r2SCAN predicts that Sr3Li4Si2N6 (C2/m, #12) has a vibrational entropy at 50 K of 20 J/(mol K), a vibrational entropy at 100 K of 64 J/(mol K), a vibrational entropy at 200 K of 168 J/(mol K), a vibrational entropy at 298 K of 262 J/(mol K), a vibrational entropy at 600 K of 480 J/(mol K) and a vibrational entropy at 1000 K of 660 J/(mol K).

r2SCAN predicts that Cr2VC (Cmcm, #63) has a vibrational entropy at 50 K of 1.6 J/(mol K), a vibrational entropy at 100 K of 12.4 J/(mol K), a vibrational entropy at 200 K of 44.8 J/(mol K), a vibrational entropy at 298 K of 73.6 J/(mol K), a vibrational entropy at 600 K of 135.2 J/(mol K) and a vibrational entropy at 1000 K of 184.4 J/(mol K).

r2SCAN predicts that ErS2 (P2_1/c, #14) has a vibrational entropy at 50 K of 9.3 J/(mol K), a vibrational entropy at 100 K of 29.7 J/(mol K), a vibrational entropy at 200 K of 66.0 J/(mol K), a vibrational entropy at 298 K of 92.1 J/(mol K), a vibrational entropy at 600 K of 141.9 J/(mol K) and a vibrational entropy at 1000 K of 179.7 J/(mol K).

r2SCAN+U gives MnScO3 (P63cm) a vibrational entropy at 50 K of 2.5 J/(mol K), a vibrational entropy at 100 K of 14.0 J/(mol K), a vibrational entropy at 200 K of 49.0 J/(mol K), a vibrational entropy at 298 K of 82.0 J/(mol K), a vibrational entropy at 600 K of 156.5 J/(mol K) and a vibrational entropy at 1000 K of 217.0 J/(mol K).

r2SCAN predicts that pyrochlore NaSbO3 has a vibrational entropy at 50 K of 5.5 J/(mol K), a vibrational entropy at 100 K of 25.5 J/(mol K), a vibrational entropy at 200 K of 67.5 J/(mol K), a vibrational entropy at 298 K of 102.5 J/(mol K), a vibrational entropy at 600 K of 177.5 J/(mol K) and a vibrational entropy at 1000 K of 238.0 J/(mol K).

r2SCAN gives Tb4N2Se3 (C2/m, #12) a vibrational entropy at 50 K of 36.0 J/(mol K), a vibrational entropy at 100 K of 108.0 J/(mol K), a vibrational entropy at 200 K of 218.7 J/(mol K), a vibrational entropy at 298 K of 295.2 J/(mol K), a vibrational entropy at 600 K of 442.8 J/(mol K) and a vibrational entropy at 1000 K of 555.3 J/(mol K).

r2SCAN predicts that TaLaN3 (Cm, #8) has a vibrational entropy at 50 K of 9.0 J/(mol K), a vibrational entropy at 100 K of 30.0 J/(mol K), a vibrational entropy at 200 K of 70.5 J/(mol K), a vibrational entropy at 298 K of 104.0 J/(mol K), a vibrational entropy at 600 K of 178.5 J/(mol K) and a vibrational entropy at 1000 K of 238.5 J/(mol K).

r2SCAN+U gives RuCoBa2O6 (C2/m, #12) a vibrational entropy at 50 K of 19 J/(mol K), a vibrational entropy at 100 K of 64 J/(mol K), a vibrational entropy at 200 K of 152 J/(mol K), a vibrational entropy at 298 K of 225 J/(mol K), a vibrational entropy at 600 K of 379 J/(mol K) and a vibrational entropy at 1000 K of 501 J/(mol K).

r2SCAN+rVV10 gives Ca5SrTe6 (C2/m, #12) a vibrational entropy at 50 K of 71 J/(mol K), a vibrational entropy at 100 K of 198 J/(mol K), a vibrational entropy at 200 K of 377 J/(mol K), a vibrational entropy at 298 K of 491 J/(mol K), a vibrational entropy at 600 K of 697 J/(mol K) and a vibrational entropy at 1000 K of 848 J/(mol K).

r2SCAN predicts that rhombohedral AlLaO3 (R-3c, #167) has a vibrational entropy at 50 K of 5.0 J/(mol K), a vibrational entropy at 100 K of 20.5 J/(mol K), a vibrational entropy at 200 K of 56.5 J/(mol K), a vibrational entropy at 298 K of 90.0 J/(mol K), a vibrational entropy at 600 K of 164.0 J/(mol K) and a vibrational entropy at 1000 K of 224.5 J/(mol K).

r2SCAN+U predicts that RuCoSrO6 (P312, #149) has a vibrational entropy at 50 K of 14.4 J/(mol K), a vibrational entropy at 100 K of 45.0 J/(mol K), a vibrational entropy at 200 K of 110.7 J/(mol K), a vibrational entropy at 298 K of 170.1 J/(mol K), a vibrational entropy at 600 K of 302.4 J/(mol K) and a vibrational entropy at 1000 K of 410.4 J/(mol K).

r2SCAN+rVV10 predicts that Mg5SrSb4 (P-3m1, #164) has a vibrational entropy at 50 K of 49 J/(mol K), a vibrational entropy at 100 K of 138 J/(mol K), a vibrational entropy at 200 K of 276 J/(mol K), a vibrational entropy at 298 K of 368 J/(mol K), a vibrational entropy at 600 K of 538 J/(mol K) and a vibrational entropy at 1000 K of 664 J/(mol K).

r2SCAN+U predicts that Bi2AlCrO6 (R3) has a vibrational entropy at 50 K of 19 J/(mol K), a vibrational entropy at 100 K of 57 J/(mol K), a vibrational entropy at 200 K of 137 J/(mol K), a vibrational entropy at 298 K of 207 J/(mol K), a vibrational entropy at 600 K of 359 J/(mol K) and a vibrational entropy at 1000 K of 481 J/(mol K).

r2SCAN+rVV10 gives AuCsS3 (C2/c, #15) a vibrational entropy at 50 K of 47.5 J/(mol K), a vibrational entropy at 100 K of 95.0 J/(mol K), a vibrational entropy at 200 K of 160.5 J/(mol K), a vibrational entropy at 298 K of 204.5 J/(mol K), a vibrational entropy at 600 K of 287.5 J/(mol K) and a vibrational entropy at 1000 K of 350.5 J/(mol K).

r2SCAN gives W3Lu2O12 (Pbcn, #60) a vibrational entropy at 50 K of 66 J/(mol K), a vibrational entropy at 100 K of 160 J/(mol K), a vibrational entropy at 200 K of 318 J/(mol K), a vibrational entropy at 298 K of 437 J/(mol K), a vibrational entropy at 600 K of 685 J/(mol K) and a vibrational entropy at 1000 K of 889 J/(mol K).

r2SCAN gives HoNiSb (F-43m) a vibrational entropy at 50 K of 10.8 J/(mol K), a vibrational entropy at 100 K of 38.4 J/(mol K), a vibrational entropy at 200 K of 81.3 J/(mol K), a vibrational entropy at 298 K of 109.5 J/(mol K), a vibrational entropy at 600 K of 160.8 J/(mol K) and a vibrational entropy at 1000 K of 198.6 J/(mol K).

In the lab, CuTlS2 (I-42d) shows a standard entropy of 172.7 J/(mol K) (298 K, EMF). r2SCAN predicts that chalcopyrite CuTlS2 has a vibrational entropy at 50 K of 24.8 J/(mol K), a vibrational entropy at 100 K of 58.0 J/(mol K), a vibrational entropy at 200 K of 110.4 J/(mol K), a vibrational entropy at 298 K of 146.4 J/(mol K), a vibrational entropy at 600 K of 213.6 J/(mol K) and a vibrational entropy at 1000 K of 264.0 J/(mol K).

r2SCAN predicts that Ru3Ba4O10 (Cmce, #64) has a vibrational entropy at 50 K of 42 J/(mol K), a vibrational entropy at 100 K of 131 J/(mol K), a vibrational entropy at 200 K of 294 J/(mol K), a vibrational entropy at 298 K of 422 J/(mol K), a vibrational entropy at 600 K of 688 J/(mol K) and a vibrational entropy at 1000 K of 898 J/(mol K).

r2SCAN+U gives beta-MnB4O7 a vibrational entropy at 50 K of 2 J/(mol K), a vibrational entropy at 100 K of 16 J/(mol K), a vibrational entropy at 200 K of 59 J/(mol K), a vibrational entropy at 298 K of 108 J/(mol K), a vibrational entropy at 600 K of 247 J/(mol K) and a vibrational entropy at 1000 K of 379 J/(mol K).

r2SCAN+U gives MoCrGaO6 (P4_2nm, #102) a vibrational entropy at 50 K of 5.4 J/(mol K), a vibrational entropy at 100 K of 26.1 J/(mol K), a vibrational entropy at 200 K of 86.4 J/(mol K), a vibrational entropy at 298 K of 144.9 J/(mol K), a vibrational entropy at 600 K of 276.3 J/(mol K) and a vibrational entropy at 1000 K of 384.3 J/(mol K).

r2SCAN predicts that C15 Pt2Sr has a vibrational entropy at 50 K of 18.9 J/(mol K), a vibrational entropy at 100 K of 52.8 J/(mol K), a vibrational entropy at 200 K of 98.7 J/(mol K), a vibrational entropy at 298 K of 127.5 J/(mol K), a vibrational entropy at 600 K of 179.1 J/(mol K) and a vibrational entropy at 1000 K of 217.2 J/(mol K).

r2SCAN predicts that BaHf(BO3)2 (R-3c) has a vibrational entropy at 50 K of 21 J/(mol K), a vibrational entropy at 100 K of 61 J/(mol K), a vibrational entropy at 200 K of 135 J/(mol K), a vibrational entropy at 298 K of 193 J/(mol K), a vibrational entropy at 600 K of 326 J/(mol K) and a vibrational entropy at 1000 K of 441 J/(mol K).

In the lab, MnO2 (P42/mnm) shows a standard entropy of 53.1 J/(mol K) (298.15 K, evaluated compilation). r2SCAN+U gives beta-MnO2 (P4_2/mnm, #136) a vibrational entropy at 50 K of 0.6 J/(mol K), a vibrational entropy at 100 K of 5.1 J/(mol K), a vibrational entropy at 200 K of 21.9 J/(mol K), a vibrational entropy at 298 K of 39.3 J/(mol K), a vibrational entropy at 600 K of 81.6 J/(mol K) and a vibrational entropy at 1000 K of 117.3 J/(mol K).

r2SCAN gives BaP4O11 (P2_1/c, #14) a vibrational entropy at 50 K of 43 J/(mol K), a vibrational entropy at 100 K of 104 J/(mol K), a vibrational entropy at 200 K of 211 J/(mol K), a vibrational entropy at 298 K of 301 J/(mol K), a vibrational entropy at 600 K of 507 J/(mol K) and a vibrational entropy at 1000 K of 690 J/(mol K).

r2SCAN gives SrNiSi3 (I4mm) a vibrational entropy at 50 K of 7.0 J/(mol K), a vibrational entropy at 100 K of 33.5 J/(mol K), a vibrational entropy at 200 K of 90.5 J/(mol K), a vibrational entropy at 298 K of 133.0 J/(mol K), a vibrational entropy at 600 K of 215.5 J/(mol K) and a vibrational entropy at 1000 K of 278.5 J/(mol K).

r2SCAN+rVV10 predicts that HgBi2 (P-3m1) has a vibrational entropy at 50 K of 51.6 J/(mol K), a vibrational entropy at 100 K of 96.3 J/(mol K), a vibrational entropy at 200 K of 146.1 J/(mol K), a vibrational entropy at 298 K of 175.5 J/(mol K), a vibrational entropy at 600 K of 227.7 J/(mol K) and a vibrational entropy at 1000 K of 265.8 J/(mol K).

r2SCAN predicts that TaGaZn2N4 (Pmn2_1, #31) has a vibrational entropy at 50 K of 10.4 J/(mol K), a vibrational entropy at 100 K of 41.6 J/(mol K), a vibrational entropy at 200 K of 104.0 J/(mol K), a vibrational entropy at 298 K of 156.8 J/(mol K), a vibrational entropy at 600 K of 274.4 J/(mol K) and a vibrational entropy at 1000 K of 371.2 J/(mol K).

r2SCAN+U gives ReCr2O6 (P4_2/mnm, #136) a vibrational entropy at 50 K of 3.6 J/(mol K), a vibrational entropy at 100 K of 21.6 J/(mol K), a vibrational entropy at 200 K of 75.6 J/(mol K), a vibrational entropy at 298 K of 130.5 J/(mol K), a vibrational entropy at 600 K of 258.3 J/(mol K) and a vibrational entropy at 1000 K of 366.3 J/(mol K).

r2SCAN predicts that SnCrKS4 (Pm, #6) has a vibrational entropy at 50 K of 20.3 J/(mol K), a vibrational entropy at 100 K of 62.3 J/(mol K), a vibrational entropy at 200 K of 144.2 J/(mol K), a vibrational entropy at 298 K of 204.4 J/(mol K), a vibrational entropy at 600 K of 319.9 J/(mol K) and a vibrational entropy at 1000 K of 408.1 J/(mol K).

r2SCAN+U gives CaV2O10P2 (Fdd2, #43) a vibrational entropy at 50 K of 9 J/(mol K), a vibrational entropy at 100 K of 48 J/(mol K), a vibrational entropy at 200 K of 144 J/(mol K), a vibrational entropy at 298 K of 232 J/(mol K), a vibrational entropy at 600 K of 435 J/(mol K) and a vibrational entropy at 1000 K of 610 J/(mol K).

r2SCAN+U gives spinel Ga2MnO4 a vibrational entropy at 50 K of 4.9 J/(mol K), a vibrational entropy at 100 K of 24.5 J/(mol K), a vibrational entropy at 200 K of 77.0 J/(mol K), a vibrational entropy at 298 K of 124.6 J/(mol K), a vibrational entropy at 600 K of 229.6 J/(mol K) and a vibrational entropy at 1000 K of 314.3 J/(mol K).

r2SCAN predicts that Ga3Zr5 (P6_3/mcm, #193) has a vibrational entropy at 50 K of 27.2 J/(mol K), a vibrational entropy at 100 K of 96.0 J/(mol K), a vibrational entropy at 200 K of 208.0 J/(mol K), a vibrational entropy at 298 K of 281.6 J/(mol K), a vibrational entropy at 600 K of 417.6 J/(mol K) and a vibrational entropy at 1000 K of 519.2 J/(mol K).